PET-OMAD-S (machine-learned potential) gives LaAgSb2 [P4/nmm, #129] (pressurized to 4 GPa) a lowest optical phonon at the zone centre (negative if imaginary) of 54.80 cm⁻¹, a mean linear thermal expansion coefficient at 300 K of 16.92 10⁻⁶/K, a mean Grüneisen parameter at 300 K of 2.424, a heat capacity at constant pressure at 300 K of 101.04 J/(mol K) and an entropy at 298.15 K of 176.12 J/(mol K). In the lab, LaAgSb2 (P4/nmm) at ambient pressure shows a linear thermal expansion coefficient of 15 10⁻⁶/K (single crystal, 300 K, capacitive dilatometry of Bud'ko et al.).